DFT results

When cesium potassium palladium silicide (CsKPdSi$_2$) (space group P$\bar{6}$m2, hexagonal) is calculated with hybrid DFT (HSE06), the volume per atom is 42 Å³/atom.

When C$_{10}$H$_{10}$O$_5$Pb (space group P$\bar{1}$, triclinic) is calculated with r2SCAN+rVV10, the pressure derivative of the band gap is -74.1 meV/GPa, the calculated ∂E$_g$/∂(ln V) is 1.11 eV, the calculated volume deformation potential of the minimum direct band gap is 1.40 eV and the bulk modulus of elasticity is 14.9 GPa.

When intermetallic Ti$_5$In$_2$ (space group C2/m, monoclinic) is calculated with DFT (r2SCAN), the C46 is -8.1 GPa.

When the (100) surface of Cs2Na3TlO4 (space group P21/c) (ending in Na over Na and 2 Cs, from the bulk band edges) is calculated with DFT (r2SCAN), the valence band maximum below the vacuum level is 3.4 eV.

When tantalum vanadium cobalt germanide (TaVCo$_2$Ge$_2$) (space group Pm, monoclinic) is calculated with DFT (r2SCAN), the volume per atom is 14 Å³/atom.

We ran DFT (r2SCAN) on intermetallic Mg$_2$AuZn (space group Cmcm, orthorhombic) and found that its DOS at E$_F$ with SOC is 0.24 per eV per atom.

When scandium nickel silicide (ScNi$_3$Si$_2$) (space group C2/m, monoclinic) is calculated with DFT (r2SCAN), the g(E$_F$) is 0.50 per eV per atom.

Measurements on Ta3Sn (Pm-3n) find a volume of 18.36 Å³/atom (diffraction). When intermetallic Ta$_3$Sn (space group Cmmm, orthorhombic) is calculated with DFT-LDA, the volume per atom is 18 Å³/atom.

When a Sn substitutional on Bi in Bi$_{10}$O$_{24}$Se$_3$ (space group C2, monoclinic) (site 4c at 0.24 0.5 0.82, in equilibrium with the phases into which the crystal would decompose) is calculated with r2SCAN with HSE06 band edges, the formation energy ΔE$_f$ with the Fermi level at the center of the bandgap is 1.54 eV.

When TiCo3Ir2Al2 (space group P-4m2) is calculated with DFT (r2SCAN), the EFG tensor eigenvalue V$_{zz}$ for Ti is -0.03 ×10²¹ V/m².

When copper gallium zirconium telluride (CuGaZrTe$_3$) (space group P2$_1$/m, monoclinic) is calculated with r2SCAN+rVV10, the bulk/shear modulus ratio is 1.81, the longitudinal acoustic velocity is 3.14 km/s, the transverse speed of sound is 1.77 km/s, the average sound speed v$_{avg}$ is 1.97 km/s, the Debye temperature (Θ$_D$) is 196 K and the κ$_{ph}$,min is 0.42 W/m·K.

When TlInS (space group P21/m) is calculated with r2SCAN+rVV10, the ε$_2$ at 0.5 eV excluding the intraband (Drude) term is 3.6, the ε$_2$ at 0.75 eV excluding the intraband (Drude) term is 8.8, the ε$_2$ at 1 eV excluding the intraband (Drude) term is 10, the ε$_2$ at 1.25 eV excluding the intraband (Drude) term is 12, the ε$_2$ at 1.5 eV excluding the intraband (Drude) term is 15 and the ε$_2$ at 2 eV excluding the intraband (Drude) term is 19.

We ran r2SCAN with spin–orbit coupling on AgLi$_2$IBr$_2$ (space group Cmc2$_1$, orthorhombic) and found that its valence-band spin splitting is 14 meV, its α (VB spin splitting) is 0.21 eV Å, its CB spin splitting is 0.00 meV and its coefficient α of the linear-in-k spin splitting in the conduction band is 0.06 eV Å.

When barium phosphide (Ba$_2$P$_3$) (space group P2$_1$/c, monoclinic) is calculated with r2SCAN+rVV10, the volume per atom is 28 Å³/atom.

We ran r2SCAN+rVV10 on C$_8$H$_{14}$Cu$_2$N$_6$O$_5$ (space group C2/c, monoclinic) and found that its energy above the convex hull is 168 meV/atom, its cohesive energy is 4.55 eV/atom and its D$_{calc}$ is 2.16 g cm⁻³.

We ran MACE-MPA-0 (machine-learned potential) on iron thallium boride (Fe$_3$Tl$_2$B$_2$) (space group Cmmm, orthorhombic) (remark: without LO-TO splitting) and found that its highest optical phonon frequency at Γ is 817 1/cm.

We ran GW (G₀W₀@PBEsol) on Na3CaYSe4 (space group P-43m) and found that its calculated energy band gap is 3.9 eV.

When lithium actinium platinum oxide (LiAc$_2$PtO$_6$) (space group P2$_1$/c, monoclinic) is calculated with DFT (r2SCAN), the enthalpy of formation is -2.5 eV/atom.

We ran HSE06 with spin–orbit coupling on valence-band holes in KZn(BH4)Cl2 (space group P2_1/m) and found that its Seebeck coefficient at 300 K and a carrier concentration of 1e+18 cm⁻³ is 719 μV K⁻¹, its Seebeck coefficient at 300 K and a carrier concentration of 1e+19 cm⁻³ is 521 μV K⁻¹, its Seebeck coefficient at 300 K and a carrier concentration of 1e+20 cm⁻³ is 322 μV K⁻¹ and its Seebeck coefficient at 300 K and a carrier concentration of 1e+21 cm⁻³ is 114 μV K⁻¹.

We ran r2SCAN with spin–orbit coupling on electrons in WO3 (space group P63/mcm) and found that its Seebeck coefficient at 900 K and a carrier concentration of 1e+18 cm⁻³ is -617 μV K⁻¹, its Seebeck coefficient at 900 K and a carrier concentration of 1e+19 cm⁻³ is -421 μV K⁻¹, its Seebeck coefficient at 900 K and a carrier concentration of 1e+20 cm⁻³ is -242 μV K⁻¹ and its Seebeck coefficient at 900 K and a carrier concentration of 1e+21 cm⁻³ is -88 μV K⁻¹.

We ran HSE06 with spin–orbit coupling on electrons in K2H7P3O9 (space group P-1) and found that its Seebeck coefficient at 300 K and a carrier concentration of 1e+18 cm⁻³ is -675 μV K⁻¹, its Seebeck coefficient at 300 K and a carrier concentration of 1e+19 cm⁻³ is -476 μV K⁻¹, its Seebeck coefficient at 300 K and a carrier concentration of 1e+20 cm⁻³ is -279 μV K⁻¹ and its Seebeck coefficient at 300 K and a carrier concentration of 1e+21 cm⁻³ is -79 μV K⁻¹.

When CsH$_2$I (space group Pmmn, orthorhombic) is calculated with DFT-LDA, the directional harmonic mean hole mass ⟨1/m$_h$*⟩⁻¹ is 1.252 mₑ.

We ran DFT (r2SCAN) on strontium platinum silver arsenide (Sr$_2$Pt$_3$AgAs$_4$) (space group P$\bar{4}$m2, tetragonal) and found that its unscreened plasma energy of the conduction electrons is 4.00 eV, its smallest principal Drude plasma energy ħω_p is 2.98 eV, its lowest plasmon energy is 14.89 eV, its plasmonic quality factor −ε$_1$/ε$_2$ at 633 nm is 0.61, its absorptance averaged over the solar spectrum in the opaque limit is 44 % and its visible transmittance T$_{vis}$ at a film thickness of 10 nm is 47 %.

We ran hybrid DFT (HSE06) on intermetallic TaNb$_2$Hg$_6$In$_3$ (space group Cmmm, orthorhombic) and found that its enthalpy of formation is 0.2 eV/atom.